Computed values

We ran HSE06 on In3NP2 (P63mc) and found that its calculated Eg is 0.0 eV.
We ran HSE06 on AgTeS2 (Pmn21) (+2% biaxial strain in the (010) plane, other dimensions held) and found that its calculated Eg is 0.0 eV.
When Au3GaSr (#107) is calculated with PBEsol, the calculated Eg is 0.0 eV.
We ran HSE06 on K2Fe(SO4)2·2H2O (#2) and found that its calculated Eg is 4.3 eV.
We ran OFR2 on C4TiW2Zr (#10) and found that its calculated Eg is 0.0 eV.
When byströmite (magnesium antimonate) is calculated with HSE06, the calculated Eg is 3.3 eV. In the lab, it shows an optical gap of 4.05 eV (the middle of three measurements from 3.86 to 4.3 eV, at an unstated temperature).
We ran LDA on CdPRb (#194) (in the unit cell of KCdP) and found that its calculated Eg is 0.5 eV.
We ran r2SCAN on Sr5In3 (I4/mcm) and found that its calculated Eg is 0.0 eV.
We ran HSE06 on Ca2Cu2LaScSe6 (#6) (superlattice with a 1 + 1 repeat) and found that its calculated Eg is 1.4 eV.
When Rb2BaAcF8 (I-4m2) is calculated with r2SCAN, the calculated Eg is 0.0 eV.
When ScHf4Ti (Amm2) is calculated with optB86b-vdW, the calculated Eg is 0.0 eV.
We ran AM05 on Au3CuHf2 (#99) and found that its calculated Eg is 0.0 eV.
When BiSe3Te (#1) is calculated with r²SCAN+rVV10, the calculated Eg is 0.4 eV.
When CoMo3 (#71) (under uniaxial strain of +1% in the [001] direction) is calculated with HSE06, the calculated Eg is 0.0 eV.
We ran LDA on Sc2SbSe (P-6m2) and found that its calculated Eg is 0.0 eV.
We ran HSE06 on Cl8H2IK (#2) and found that its calculated Eg is 2.7 eV.
We ran HSE06 on CoIrZn (#107) and found that its calculated Eg is 0.0 eV.
We ran r2SCAN on LaMg4 (#71) and found that its calculated Eg is 0.0 eV.
We ran r²SCAN+rVV10 on Sc2Te4Y (#63) and found that its calculated Eg is 0.0 eV.
When Ta3N5 (Cmcm) is calculated with HSE06@PBE, the calculated Eg is 2.5 eV.
We ran WC on BaCa2O3S3Zn3 (#146) and found that its calculated Eg is 2.4 eV.
We ran PBE0 on BeCd3Te4 (I-42m) and found that its calculated Eg is 2.6 eV.
When Y2HfAs3 (P-3m1) is calculated with r2SCAN, the calculated Eg is 0.0 eV.
When Pr5Si4 (#92) is calculated with r2SCAN (remark: 4f levels left out), the calculated Eg is 0.0 eV.
We ran r2SCAN on Ca3O6Ru (#14) and found that its calculated Eg is 0.0 eV.
We ran HSE06 on Ba2GaS5Y (#36) and found that its calculated Eg is 2.7 eV.
When C6H11NO2 (#2) is calculated with r²SCAN+rVV10, the calculated Eg is 5.3 eV.
When wolframite InTaO4 (P2/c) (+1% biaxial strain in the (001) plane, other dimensions held) is calculated with revTPSS, the calculated Eg is 3.7 eV.
We ran HSE06 on I2OTa (#12) and found that its calculated Eg is 1.7 eV.
We ran B3LYP on Ga2S5Sn2 (#33) (based on the r2SCAN crystal structure) and found that its calculated Eg is 2.8 eV. When Ga2S5Sn2 (orthorhombic) is measured, the band gap is 2.02 eV.
We ran HSE06 on NiPt2Si3Ti3(100) surface (#44) (8.1 Å thick) and found that its calculated Eg is 0.2 eV.
We ran r2SCAN on NbNi (#51) and found that its calculated Eg is 0.0 eV.